Computed values

When ordered Mg0.5Zn0.5Pt [P4/mmm] is calculated with DFT-r2SCAN, the unscreened Drude plasma frequency ħω_p is 6.59 eV, the lowest principal unscreened plasma frequency is 6.02 eV, the lowest plasmon excitation energy is 16.56 eV, the −ε_1/ε_2 at 633 nm is 0.43, the solar absorptance at zero transmittance is 33 % and the luminous transmittance of a 10 nm thick film is 28 %.
We ran r2SCAN+rVV10 on calcium orthostannate [Pbam] (+3% biaxial strain in the (001) plane) and found that its computed band gap is 3.35 eV. In experiments on unstrained Ca2SnO4 (Pbam), the band gap is 5.05 eV.
We ran r2SCAN+rVV10 on RbLaTiS4 [P2_1/m] and found that its effective electron mass in the b direction is 1.3 m_0, its electron effective mass m_e* along the c direction is 3.2 m_0 and its electron effective mass perpendicular to the bc plane is 11 m_0.
We ran r2SCAN+rVV10 on CsCaIBr2 [I4/mcm] and found that its convex hull distance ΔE_hull is 4 meV per atom, its cohesive energy is 3.60 eV/atom, its volumetric mass density is 3.98 g/cm³ and its SOC-corrected formation energy is -2.111 eV/atom.
When Mn2Fe4GeSi [P-4m2] is calculated with DFT-r2SCAN, the hyperbolic window width is 0.00 eV and the mean imaginary part of the interband dielectric function from 800 to 2500 nm is 28.
When C16H12CdN10O6 [P-1] is calculated with r2SCAN+rVV10, the bandgap pressure coefficient α_P is -59.5 meV/GPa, the computed derivative of the band gap with respect to ln V is 0.85 eV, the computed volume deformation potential of the minimum direct band gap is 0.60 eV and the bulk modulus −V(∂P/∂V) is 14.3 GPa.
When Mg5PdPb [P4/mmm] is calculated with DFT-r2SCAN, the volume per atom is 21.6 Å3/atom.
When BCAO [R-3] is calculated with r2SCAN+U, the convex hull distance ΔE_hull is 0.0 meV per atom and the volumetric mass density is 5.19 g/cm³.
We ran vdW-DF-C09 on TiPtS4 [P2/m] (remark: doubtful) and found that its conduction-band effective mass is 0.47 m_0.
When AcNiO3 [Pm-3m] (double counting: following, kelvin: 600) is calculated with r2SCAN+DMFT at 600 K, the magnetic-ion contribution to the states at the poorer edge of the DMFT gap (0 if there is no gap or a wide band sets it) is 0.00 %.
We ran DFT-r2SCAN on sodium orthogermanate [P-1] (at 300 K) and found that its median mean free path of heat-carrying phonons is 18 nm, its v_median of heat-carrying phonons is 3.0 km s⁻¹ and its median lifetime of heat-carrying phonons is 5.6 ps.
When Sb3Al2P3As2 [Imm2] is calculated with MACE-MPA-0 (machine-learned potential), the lowest zone-centre optic mode frequency (negative when imaginary) is -40.30 1/cm.
We ran DFT-r2SCAN on YMg2Au4Ga [R-3m] and found that its bare plasma frequency ω_pl is 5.45 eV, its RMS Fermi velocity is 7.88 ×10⁵ m/s, its electrical resistivity times electron MFP is 13.6 ×10⁻¹⁶ Ω m², its smallest principal plasma frequency is 5.35 eV, its max. plasma freq. is 5.49 eV and its product of resistivity and electron mean free path along the most favourable axis is 13.5 ×10⁻¹⁶ Ω m².
We ran DFT-r2SCAN on Ti3TaC2N2 [R-3m] and found that its unscreened Drude plasma frequency ħω_p is 6.67 eV, its lowest principal unscreened plasma frequency is 6.54 eV, its lowest plasmon excitation energy is 17.11 eV, its −ε_1/ε_2 at 633 nm is 0.39, its solar absorptance at zero transmittance is 38 % and its luminous transmittance of a 10 nm thick film is 56 %.
We ran DFT (LDA) on Nb6Pd16Al7 [Fm-3m] and found that its formation energy is -0.57 eV/atom.
We ran DFT-r2SCAN on LaMnAlGe2 [I-4m2] and found that its average Bader volume per La atom is 22.5 Å^3, its average Bader volume per Mn atom is 14.9 Å^3, its average Bader volume per Al atom is 9.9 Å^3 and its average Bader volume per Ge atom is 26.0 Å^3.
When CrMoO4 [I41md] is calculated with r2SCAN+U shifted to the HSE06 gap, the refractive index at 589 nm (E ⊥ c) is 3.13 and the RI at 589 nm (along c) is 3.18.
When VMo3N4 [P-6m2] is calculated with PET-OMat-S (machine-learned potential), the lowest zone-centre optic mode frequency (negative when imaginary) is 116.7 1/cm.
We ran DFT-HSE06 on Ga2SbTe2Se2 [Cm] (remark: doubtful: the cell and its end members may not have kept one structure) and found that its ΔE_mix vs. I4/m Ga2SbSe4 and I4/m Ga2SbTe4 is 8.164 meV per atom.
We ran LAK on LuFe2O4 [R-3m] and found that its volume per atom is 12.4 Å3/atom. When it is measured, the volume is 12.34 Å³/atom (diffraction).
When BeGe4Te5 [P3m1] is calculated with r2SCAN+rVV10, the computed band gap is 0.77 eV.
When BaLa5In3 [P-62m] is calculated with DFT-r2SCAN, the formation energy is -0.47 eV/atom.
We ran PBE0 on the Mg_{Hf}-Ti_{Hf} associate in hafnium dioxide [Pca2_1] and found that its E_b (isolated defects minus complex) for (Mg_{Hf}–Ti_{Hf})^{2-} from Mg_{Hf}^{2-} + Ti_{Hf}^{0} is 0.25 eV and its E_b (isolated defects minus complex) for (Mg_{Hf}–Ti_{Hf})^{3-} from Mg_{Hf}^{2-} + Ti_{Hf}^{1-} is -0.23 eV.
We ran DFT-r2SCAN on MgGe2O5 [P-1] (at 600 K) and found that its lattice thermal conductivity along the a axis is 4.5 W m-1 K-1, its phonon thermal conductivity along b is 4.5 W m-1 K-1 and its κ_L along c is 4.1 W m-1 K-1.
We ran DFT-r2SCAN on BeHg2S3 [Imm2] and found that its lowest zone-centre optic mode frequency (negative when imaginary) is 23.38 1/cm, its κ_l,avg (300 K) is 1.460 W m-1 K-1 and its average lattice thermal conductivity of the isotopically pure crystal at room temperature is 1.464 W m-1 K-1.
We ran r2SCAN+rVV10 shifted to the HSE06 gap on AgAl3As2Te2 [P-4m2] and found that its refractive index at 589 nm (E ⊥ c) is 3.10 and its RI at 589 nm (along c) is 3.15.
When Cs2(N3)I [P4/mbm] is calculated with r2SCAN+rVV10, the stiffness coefficient c11 is 30.5 GPa, the stiffness coefficient c12 is 12.0 GPa, the stiffness coefficient c13 is 11.7 GPa, the stiffness coefficient c33 is 25.9 GPa, the stiffness coefficient c44 is 10.5 GPa and the stiffness coefficient c66 is 9.0 GPa.
When PdRhTe [Pnma] is calculated with DFT-r2SCAN, the real part of the dielectric constant at a wavelength of 633 nm is -2.7 and the Im(ε) at 633 nm is 21.
We ran r2SCAN+rVV10 on KHIBr [Pm] and found that its minimum hydrogen–bromine bond distance d_min is 1.51 angstrom, its minimum hydrogen–iodine bond distance d_min is 2.23 angstrom and its minimum potassium–bromine bond distance d_min is 3.38 angstrom.
We ran DFT-r2SCAN on ZnAl8 [I4/mmm] and found that its reflectance (λ = 450 nm) is 89 %, its reflectance (λ = 550 nm) is 88 %, its reflectance (λ = 633 nm) is 83 % and its reflectance (λ = 650 nm) is 81 %.
When SiC:H glass (31 at.% Si, 35 at.% C and 34 at.% H, 1.958 g/cm3) is calculated with r2SCAN+rVV10 (remark: a learned potential made the glass), the pressure P is -4.4 GPa.
We ran r2SCAN shifted to the HSE06 gap on TlMgIO6 [P312] and found that its computed absorption onset energy minus bandgap is 0.40 eV, its direct absorption onset at α = 10 μm⁻¹ is 3.66 eV, its coefficient of direct absorption for 589 nm light is 0.00 per μm and its ideal PCE at 0.5 μm absorber thickness (direct transitions only) is 11.8 %.